Calculated properties

Crystal  Symmetry  System  measured  Theory  Remark  Result
Y3As2Te  Immm  -  -  r2SCAN+rVV10  -  density 5.82 g/cm³; energy above competing phases 28 meV/atom; cohesive energy 5.39 eV/atom; states at Fermi level 0.28 per eV per atom
AgTiO(AsO₄)  C2/c, No. 15  -  -  r²SCAN  -  hole mass (at 6° from the normal to the ab plane) 3.5 m_e; hole mass (at 6° from a) 5.8 m_e; hole mass (along b) 10 m_e
Ni₂As  Fm3̄m, No. 225  -  -  AM05  -  volume 13.1 Å³ per atom
Ti₃Sn₆S₆P₂Se₁₀  P1, No. 1  close pair  -  PET-MAD-S 1.6 (machine-learned potential)  doubtful: it includes the strain energy of another functional's geometry  interaction energy of the pair (negative for attraction) 0.183 eV
Cd₃Te₂Br₂  P4̄m2, No. 115  selenium at the bromine position  -  r2SCAN+rVV10, against HSE06's band edges  -  defect's donor level, below the conduction-band bottom 1.24 eV; defect's acceptor level, above the valence-band top 0.72 eV; defect's deepest level, from the nearer band edge 0.72 eV
open-framework elemental silicon (Si24)  Cmcm, No. 63  +1.6% uniaxial strain along [001], other dimensions held  unstrained Si (phase not stated): hole mass 0.16 m_e (lowest hole mass)  GLLB-SC  -  hole mass (harmonic mean over directions) 0.315 m_e
Cd₂Pb₃SnS₆  P3m1, No. 156  -  -  MS1  -  volume 24.2 Å³ per atom
La₄Ir₂Pt  I4̄2d, No. 122  -  -  r²SCAN  -  mean Bader charge (La) 1.37 e; mean Bader charge (Ir) -1.89 e; mean Bader charge (Pt) -1.68 e
AgCrTeO6  Cc  -  -  r²SCAN  -  mean Bader basin volume (Ag) 15.7 Å³; mean Bader basin volume (Cr) 6.8 Å³; mean Bader basin volume (Te) 8.7 Å³; mean Bader basin volume (O) 12.8 Å³
C14 HfMn2  P63/mmc  -  volume 14.79 Å³/atom (diffraction)  r²SCAN  -  volume 15.8 Å³ per atom
BaRh(PO₄)₂  C2/m, No. 12  -  -  r²SCAN  may be too low, without LO-TO splitting  highest phonon frequency 1151 cm-1
In₂S₃ (diindium trisulfide)  I4₁md, No. 109  -  -  GGA-PBEsol  -  lowest optical phonon at the zone centre (negative if imaginary) 37.75 cm⁻¹